crystal, symmetry, system, experimental value, functional, remark, result
HfLiSe₂, "P-3m1, no. 164", -, -, "r2SCAN+rVV10, for the best-conducting or the mean polarisation", -, photon energy at which the imaginary part of the interband dielectric function reaches 1 (highest-conductivity polarization or polarization average) 0.73 eV; lowest plasmon energy (best-conducting or mean polarization) 1.75 eV
iron cobaltite, "Imma, no. 74", -, -, r2SCAN+U, -, theoretical band gap 1.4 eV
BeLi₂SiTe₄, "Pc, no. 7", -, -, r2SCAN, -, formation energy per atom -0.6 eV atom⁻¹
3C-silicon carbide, "F-43m, no. 216", at a pressure of 3 GPa, "SiC (zincblende, F-43m) at ambient pressure: electron mass = 0.31 m_e", PBE, -, electron band mass 0.29 mₑ
AlSb, F-43m, at 2 GPa, AlSb (F-43m) at ambient pressure: highest zone-centre phonon = 319 cm⁻¹ (infrared reststrahlen reflectivity), PET-OMAD-S (machine-learned potential), without LO-TO splitting, top zone-centre optical mode 324 cm-1
As₄Cs₂SnZn₃, "P4₂/mcm, no. 132", -, -, HSE06, -, theoretical minimum direct band gap 0.42 eV
RbNaLi3Br5, P21, -, -, r2SCAN, -, formation energy per atom -1.8 eV atom⁻¹
Na2PtH6, Fm-3m, -, -, HSE06, -, theoretical minimum direct band gap 5.46 eV; mass density 4.20 g/cm3
Ca₃NSb, "Pm-3m, no. 221", -, -, PET-OMAD-S (machine-learned potential), -, lowest optical phonon frequency at Γ (imaginary shown as negative) 116.1 cm-1; average κL at 300 K 6.019 W/m-K; directionally averaged lattice thermal conductivity at 300 K without isotope scattering 6.112 W/m-K
CaHg₂Mg, "Fm-3m, no. 225", -, -, r2SCAN, -, average volume per atom 23 Å^3/atom
InPS₄, "I-4, no. 82", -, density = 3.16 g/cm³ (tetragonal), r2SCAN+rVV10, -, mass density 3.16 g/cm3; E_hull (compound itself excluded from the hull) 1 meV atom⁻¹; cohesive energy (E_coh) 3.57 eV atom⁻¹
B₂Pt₂Sr, "I4/mmm, no. 139", -, -, r2SCAN, -, magnetic moment per atom 0.0 μ_B/atom
FeFrO₆Sn₂, "P-1, no. 2", -, -, r2SCAN+U, -, highest magnetic moment on any atom 3.98 μB; saturation magnetization 0.00 T; energy by which FM order is favored over the best competing order -5.7 meV per magnetic atom
B2 ZrRu, Pm-3m, "+3% biaxial strain in the (001) plane, other dimensions held", -, r2SCAN, -, "density of states within about 0.2 eV of the Fermi energy 0.265 states/eV per atom; unscreened plasma energy averaged over polarisation directions 4.287 eV; ħω_p,ab 4.224 eV; c-axis Drude plasma frequency 4.409 eV; (ρλ)_avg over directions 20.51 10⁻¹⁶ Ω m²; resistivity–mean free path product in the basal plane 21.05 10⁻¹⁶ Ω m²"
WCl4, Ccc2, -, WCl4 (C2/m): density = 4.624 g/cm³ (298 K), r2SCAN+U+rVV10, -, mass density 4.28 g/cm3
O₆SbSrTa, "P-6c2, no. 188", -, -, r2SCAN, -, magnetic moment per atom 0.0 μ_B/atom